DFT results

At the r2SCAN meta-GGA level, ZrTiO₄ (zirconium titanate) (P2₁/c, No. 14) shows a G-modulus of 108 GPa, a modulus of elasticity in tension of 278 GPa, a Poisson's ratio (μ) of 0.29, a volumetric mass density of 4.85 g/cm³, a bulk modulus (K) of 213 GPa and a universal elastic anisotropy (A_U) of 1.6. Experimentally, ZrTiO4 (alloy, Pbcn) has a Young's modulus of 161 GPa (impulse excitation on ceramics of several porosities). Experimentally, ZrTiO4 (columbite-type (alpha-PbO2), disordered cations, Pbcn) has a bulk modulus of 144 GPa (ceramic, 300 K, high-pressure x-ray diffraction). Experimentally, ZrTiO4 (orthorhombic, Pbcn) has a density of 5.15 g/cm³ (theoretical density from unit cell).

According to r2SCAN meta-GGA, Ir₃FeBa₂O₁₂ (R3̄m, No. 166) has a G-modulus of 73.1 GPa, a modulus of elasticity in tension of 183 GPa, a Poisson's ratio (μ) of 0.25, a volumetric mass density of 7.58 g/cm³, a bulk modulus (K) of 123 GPa and a universal elastic anisotropy (A_U) of 0.09.

At the r2SCAN+rVV10 level, InBi4 (C2/m) shows a G-modulus of 6.0 GPa, a modulus of elasticity in tension of 16.8 GPa, a Poisson's ratio (μ) of 0.40 and a volumetric mass density of 9.39 g/cm³.

At the r2SCAN meta-GGA level, RuBaSi (P4/nmm, No. 129) shows a G-modulus of 17.2 GPa, a modulus of elasticity in tension of 42.0 GPa, a Poisson's ratio (μ) of 0.22, a volumetric mass density of 4.95 g/cm³, a bulk modulus (K) of 15.6 GPa and a universal elastic anisotropy (A_U) of 12.

According to r2SCAN meta-GGA, LiInC₂N₄ (Pbcn, No. 60) has a G-modulus of 25.6 GPa, a modulus of elasticity in tension of 68.8 GPa, a Poisson's ratio (μ) of 0.34, a volumetric mass density of 3.54 g/cm³, a bulk modulus (K) of 61.7 GPa and a universal elastic anisotropy (A_U) of 4.9.

According to r2SCAN meta-GGA, face-centered cubic osmium has a G-modulus of 254 GPa and a modulus of elasticity in tension of 634 GPa. When Os (P63/mmc) is measured, the shear modulus is 275.2 GPa (single crystal, Hill average of measured single-crystal constants) and the Young's modulus is 675.2 GPa (single crystal, Hill average of measured single-crystal constants).

According to r2SCAN+rVV10, Ga₂CaAs₂ (R3̄m, No. 166) has a G-modulus of 45 GPa and a modulus of elasticity in tension of 109 GPa.

At the r2SCAN+rVV10 level, LiCsI₂ (Cmc2₁, No. 36) shows a G-modulus of 7 GPa and a modulus of elasticity in tension of 17 GPa.

According to r2SCAN+rVV10, Ag3SbTe3 (Pnma) has a G-modulus of 8 GPa and a modulus of elasticity in tension of 22 GPa.

At the r2SCAN meta-GGA level, W₄Ta₃La₇O₃₀ (P1̄, No. 2) shows a G-modulus of 61.1 GPa, a modulus of elasticity in tension of 158 GPa, a Poisson's ratio (μ) of 0.29, a volumetric mass density of 7.80 g/cm³, a bulk modulus (K) of 124 GPa and a universal elastic anisotropy (A_U) of 0.54.

At the r2SCAN meta-GGA level, Zn₃RhZr₂ (R3̄m, No. 166) shows a G-modulus of 59.9 GPa, a modulus of elasticity in tension of 157 GPa, a Poisson's ratio (μ) of 0.31, a volumetric mass density of 8.14 g/cm³, a bulk modulus (K) of 135 GPa and a universal elastic anisotropy (A_U) of 0.38.

At the r2SCAN+U level, ZnMnO(AsO4) (Pnma) shows a G-modulus of 29 GPa and a modulus of elasticity in tension of 75 GPa.

At the r2SCAN+rVV10 level, PdHfF6 (R-3) shows a G-modulus of 19 GPa and a modulus of elasticity in tension of 46 GPa.

According to r2SCAN+rVV10, ScBiS₃ (P2₁/m, No. 11) has a G-modulus of 14.1 GPa, a modulus of elasticity in tension of 36.6 GPa, a Poisson's ratio (μ) of 0.30, a volumetric mass density of 4.63 g/cm³, a bulk modulus (K) of 14.2 GPa and a universal elastic anisotropy (A_U) of 23.

According to r2SCAN+U+rVV10, H₃O₂FeAs₂F₁₂ (Pnma, No. 62) has a G-modulus of 18 GPa and a modulus of elasticity in tension of 44 GPa.

At the r2SCAN+rVV10 level, ScAl7N8 (Cm) shows a G-modulus of 108 GPa and a modulus of elasticity in tension of 275 GPa.

At the r2SCAN meta-GGA level, AuBa₄ (Pm3̄m, No. 221) shows a G-modulus of 7.8 GPa, a modulus of elasticity in tension of 20.0 GPa, a Poisson's ratio (μ) of 0.27, a volumetric mass density of 4.37 g/cm³, a bulk modulus (K) of 14.7 GPa and a universal elastic anisotropy (A_U) of 0.00.

At the r2SCAN meta-GGA level, skutterudite Rh₂Ge₃S₃ shows a G-modulus of 76.5 GPa, a modulus of elasticity in tension of 190 GPa, a Poisson's ratio (μ) of 0.24, a volumetric mass density of 6.00 g/cm³, a bulk modulus (K) of 122 GPa and a universal elastic anisotropy (A_U) of 0.02. Experimentally, RhGe1.5S1.5 (alloy, skutterudite-type, ordered anions, R-3) has a density of 6.09 g/cm³ (298 K, X-ray density).

At the r2SCAN meta-GGA level, GaPtMgSc (F4̄3m, No. 216) shows a G-modulus of 38.2 GPa, a modulus of elasticity in tension of 102 GPa, a Poisson's ratio (μ) of 0.34, a volumetric mass density of 8.06 g/cm³, a bulk modulus (K) of 106 GPa and a universal elastic anisotropy (A_U) of 3.1.

According to r2SCAN+rVV10, BaAg2GeSe3S (P1) has a G-modulus of 16.8 GPa, a modulus of elasticity in tension of 44.4 GPa, a Poisson's ratio (μ) of 0.32, a volumetric mass density of 5.63 g/cm³, a bulk modulus (K) of 38.4 GPa and a universal elastic anisotropy (A_U) of 0.70.

According to DFT (PBEsol), Zr₈B₅AsN₄ (P6₃/mmc, No. 194) has a G-modulus of 149 GPa and a modulus of elasticity in tension of 366 GPa.

At the r2SCAN meta-GGA level, PtGeAs (P2₁/c, No. 14) shows a G-modulus of 81.4 GPa, a modulus of elasticity in tension of 204 GPa, a Poisson's ratio (μ) of 0.25, a volumetric mass density of 10.4 g/cm³, a bulk modulus (K) of 136 GPa and a universal elastic anisotropy (A_U) of 0.69.

At the r2SCAN+rVV10 level, Sr5PdP (P21/m) shows a G-modulus of 10.2 GPa, a modulus of elasticity in tension of 25.5 GPa, a Poisson's ratio (μ) of 0.26, a volumetric mass density of 3.43 g/cm³, a bulk modulus (K) of 16.5 GPa and a universal elastic anisotropy (A_U) of 1.1.

At the r2SCAN+rVV10 level, ScSiTe₃ (R3̄, No. 148) shows a G-modulus of 17.5 GPa and a modulus of elasticity in tension of 43 GPa.

According to r2SCAN meta-GGA, CrBa₂N₃ (Cmce, No. 64) has a G-modulus of 37 GPa and a modulus of elasticity in tension of 96 GPa.

At the r2SCAN meta-GGA level, Sn₂MgLa₆S₁₄ (P3, No. 143) shows a G-modulus of 28.8 GPa, a modulus of elasticity in tension of 74.3 GPa, a Poisson's ratio (μ) of 0.29, a volumetric mass density of 4.55 g/cm³, a bulk modulus (K) of 58.9 GPa and a universal elastic anisotropy (A_U) of 0.69.

At the r2SCAN meta-GGA level, KBiF₆ (potassium hexafluorobismuthate) (Ia3̄, No. 206) shows a G-modulus of 7.8 GPa, a modulus of elasticity in tension of 20.4 GPa, a Poisson's ratio (μ) of 0.31, a volumetric mass density of 4.38 g/cm³, a bulk modulus (K) of 17.8 GPa and a universal elastic anisotropy (A_U) of 1.3.

According to r2SCAN meta-GGA, W₃Ti (Immm, No. 71) has a G-modulus of 94 GPa and a modulus of elasticity in tension of 251 GPa.

At the r2SCAN meta-GGA level, AuNb₂Ta₃ (P4/mmm, No. 123) shows a G-modulus of 53.5 GPa, a modulus of elasticity in tension of 147 GPa, a Poisson's ratio (μ) of 0.38, a volumetric mass density of 14.3 g/cm³, a bulk modulus (K) of 197 GPa and a universal elastic anisotropy (A_U) of 0.14.

According to r2SCAN meta-GGA, Re₅Dy₁₂C₁₅ (P6̄2m, No. 189) has a G-modulus of 76.0 GPa, a modulus of elasticity in tension of 193 GPa, a Poisson's ratio (μ) of 0.27, a volumetric mass density of 10.1 g/cm³, a bulk modulus (K) of 139 GPa and a universal elastic anisotropy (A_U) of 0.63.

According to r2SCAN meta-GGA, Ba₄RbSb₃O (I4/mcm, No. 140) has a G-modulus of 17 GPa and a modulus of elasticity in tension of 42 GPa.

At the r2SCAN meta-GGA level, CoPt2Cu (P4/mmm) shows a G-modulus of 90.6 GPa, a modulus of elasticity in tension of 239 GPa, a Poisson's ratio (μ) of 0.32, a volumetric mass density of 15.9 g/cm³, a bulk modulus (K) of 222 GPa and a universal elastic anisotropy (A_U) of 0.75.